Computed values

RbCrI3 [C2/m], spins antiparallel between neighbouring (001) planes by PBEsol => largest local spin magnetic moment μ_spin 3.551 μ_B, energy relative to the FM-initialized state 2.84 meV per Cr atom
barium manganite [R3m] by r²SCAN+rVV10 => largest local spin magnetic moment μ_spin 2.564 μ_B; vs measured: BaMnO3 (P63/mmc): ordered moment = 1.31 μB (for Mn, 1.7 K, neutron powder diffraction)
SrNi2F6(11-20) slab [P-31m], film 5.2 angstroms in thickness by r2SCAN => largest local spin magnetic moment μ_spin 1.705 μ_B
nickel(II) pyrophosphate(1 1 0) slab [C2/m], film 9.9 angstroms in thickness by HSE06 (remark: not the ground state) => largest local spin magnetic moment μ_spin 1.786 μ_B